Cs2TlSrBr5 (#11) was studied in PET-MAD, harmonic (on a structure that the potential relaxed and DFT didn't), where its minimum optical mode frequency at Γ from a machine-learning force field (MLFF, imaginary modes negative) equals 22 cm-1, its highest Γ-point phonon frequency without LO-TO splitting (machine-learning potential) equals 142 cm-1, its lowest phonon frequency at cell-doubling wavevectors from a machine-learning potential (negative if imaginary) equals 11 cm-1, its largest imaginary phonon frequency from a machine-learning potential (given as negative, 0 if none) equals 0 cm-1, its highest phonon frequency from a machine-learned interatomic potential equals 162 cm-1 and its average vibrational frequency calculated with a machine-learned force field equals 70 cm-1. Within a learned potential, harmonic, on a structure that the potential relaxed and DFT didn't, SrCaSi (#62) (element: Sr) is found to have a minimum optical mode frequency at Γ from a machine-learning force field (MLFF, imaginary modes negative) of 76 cm-1, a highest Γ-point phonon frequency without LO-TO splitting (machine-learning potential) of 244 cm-1, a lowest phonon frequency at cell-doubling wavevectors from a machine-learning potential (negative if imaginary) of 51 cm-1, a largest imaginary phonon frequency from a machine-learning potential (given as negative, 0 if none) of 0 cm-1, a highest phonon frequency from a machine-learned interatomic potential of 275 cm-1 and an average vibrational frequency calculated with a machine-learned force field of 154 cm-1. palladium hydride (PdH) (#225) was studied in a learned potential, harmonic, on a structure that the potential relaxed and DFT didn't, where its minimum optical mode frequency at Γ from a machine-learning force field (MLFF, imaginary modes negative) equals 233 cm-1, its highest Γ-point phonon frequency without LO-TO splitting (machine-learning potential) equals 233 cm-1, its lowest phonon frequency at cell-doubling wavevectors from a machine-learning potential (negative if imaginary) equals 88 cm-1, its largest imaginary phonon frequency from a machine-learning potential (given as negative, 0 if none) equals 0 cm-1, its highest phonon frequency from a machine-learned interatomic potential equals 699 cm-1 and its average vibrational frequency calculated with a machine-learned force field equals 241 cm-1. In the lab, Sr2TiO4 (I4/mmm) shows a highest zone-centre phonon of 578 cm⁻¹ (powder, Raman). Ruddlesden-Popper strontium orthotitanate (#139) was studied in a learned potential, harmonic, on a structure that the potential relaxed and DFT didn't, where its minimum optical mode frequency at Γ from a machine-learning force field (MLFF, imaginary modes negative) equals 123 cm-1, its highest Γ-point phonon frequency without LO-TO splitting (machine-learning potential) equals 580 cm-1, its lowest phonon frequency at cell-doubling wavevectors from a machine-learning potential (negative if imaginary) equals 72 cm-1, its largest imaginary phonon frequency from a machine-learning potential (given as negative, 0 if none) equals 0 cm-1, its highest phonon frequency from a machine-learned interatomic potential equals 842 cm-1 and its average vibrational frequency calculated with a machine-learned force field equals 307 cm-1. Na3GdO3 (#47) was studied in a learned potential, harmonic, on a structure that the potential relaxed and DFT didn't, where its minimum optical mode frequency at Γ from a machine-learning force field (MLFF, imaginary modes negative) equals 118 cm-1, its highest Γ-point phonon frequency without LO-TO splitting (machine-learning potential) equals 460 cm-1, its lowest phonon frequency at cell-doubling wavevectors from a machine-learning potential (negative if imaginary) equals 15 cm-1, its largest imaginary phonon frequency from a machine-learning potential (given as negative, 0 if none) equals 0 cm-1, its highest phonon frequency from a machine-learned interatomic potential equals 556 cm-1 and its average vibrational frequency calculated with a machine-learned force field equals 261 cm-1. Nd2ZnGa (Fm-3m) was studied in a learned potential, harmonic, on a structure that the potential relaxed and DFT didn't, where its minimum optical mode frequency at Γ from a machine-learning force field (MLFF, imaginary modes negative) equals 118 cm-1, its highest Γ-point phonon frequency without LO-TO splitting (machine-learning potential) equals 135 cm-1, its lowest phonon frequency at cell-doubling wavevectors from a machine-learning potential (negative if imaginary) equals 35 cm-1, its largest imaginary phonon frequency from a machine-learning potential (given as negative, 0 if none) equals 0 cm-1, its highest phonon frequency from a machine-learned interatomic potential equals 169 cm-1 and its average vibrational frequency calculated with a machine-learned force field equals 103 cm-1. tribasic sodium phosphate (Na3PO4) (#198) was studied in a learned potential, harmonic, on a structure that the potential relaxed and DFT didn't, where its minimum optical mode frequency at Γ from a machine-learning force field (MLFF, imaginary modes negative) equals -91 cm-1, its highest Γ-point phonon frequency without LO-TO splitting (machine-learning potential) equals 1132 cm-1, its lowest phonon frequency at cell-doubling wavevectors from a machine-learning potential (negative if imaginary) equals -95 cm-1, its largest imaginary phonon frequency from a machine-learning potential (given as negative, 0 if none) equals -97 cm-1 and its highest phonon frequency from a machine-learned interatomic potential equals 1158 cm-1. Within PET-MAD, harmonic (on a structure that the potential relaxed and DFT didn't), Pd3S4Cl2 (#12) is found to have a minimum optical mode frequency at Γ from a machine-learning force field (MLFF, imaginary modes negative) of 23 cm-1, a highest Γ-point phonon frequency without LO-TO splitting (machine-learning potential) of 446 cm-1, a lowest phonon frequency at cell-doubling wavevectors from a machine-learning potential (negative if imaginary) of 9 cm-1, a largest imaginary phonon frequency from a machine-learning potential (given as negative, 0 if none) of 0 cm-1, a highest phonon frequency from a machine-learned interatomic potential of 451 cm-1 and an average vibrational frequency calculated with a machine-learned force field of 214 cm-1. LaRuIr2Ga2 (#65) was studied in a learned potential, harmonic, on a structure that the potential relaxed and DFT didn't, where its minimum optical mode frequency at Γ from a machine-learning force field (MLFF, imaginary modes negative) equals -40 cm-1, its highest Γ-point phonon frequency without LO-TO splitting (machine-learning potential) equals 289 cm-1, its lowest phonon frequency at cell-doubling wavevectors from a machine-learning potential (negative if imaginary) equals -14 cm-1, its largest imaginary phonon frequency from a machine-learning potential (given as negative, 0 if none) equals -40 cm-1 and its highest phonon frequency from a machine-learned interatomic potential equals 311 cm-1. Within a learned potential, harmonic, on a structure that the potential relaxed and DFT didn't, Cs2KOI (#63) is found to have a minimum optical mode frequency at Γ from a machine-learning force field (MLFF, imaginary modes negative) of 24 cm-1, a highest Γ-point phonon frequency without LO-TO splitting (machine-learning potential) of 355 cm-1, a lowest phonon frequency at cell-doubling wavevectors from a machine-learning potential (negative if imaginary) of -15 cm-1, a largest imaginary phonon frequency from a machine-learning potential (given as negative, 0 if none) of -15 cm-1 and a highest phonon frequency from a machine-learned interatomic potential of 355 cm-1. Within PET-MAD, harmonic (on a structure that the potential relaxed and DFT didn't), Na4LiF5 (R-3m) (element: Li) is found to have a minimum optical mode frequency at Γ from a machine-learning force field (MLFF, imaginary modes negative) of 87 cm-1, a highest Γ-point phonon frequency without LO-TO splitting (machine-learning potential) of 519 cm-1, a lowest phonon frequency at cell-doubling wavevectors from a machine-learning potential (negative if imaginary) of 44 cm-1, a largest imaginary phonon frequency from a machine-learning potential (given as negative, 0 if none) of 0 cm-1, a highest phonon frequency from a machine-learned interatomic potential of 525 cm-1 and an average vibrational frequency calculated with a machine-learned force field of 244 cm-1. Within a learned potential, harmonic, on a structure that the potential relaxed and DFT didn't, Hf3In4 (#127) is found to have a minimum optical mode frequency at Γ from a machine-learning force field (MLFF, imaginary modes negative) of 21 cm-1, a highest Γ-point phonon frequency without LO-TO splitting (machine-learning potential) of 185 cm-1, a lowest phonon frequency at cell-doubling wavevectors from a machine-learning potential (negative if imaginary) of -56 cm-1, a largest imaginary phonon frequency from a machine-learning potential (given as negative, 0 if none) of -56 cm-1 and a highest phonon frequency from a machine-learned interatomic potential of 185 cm-1.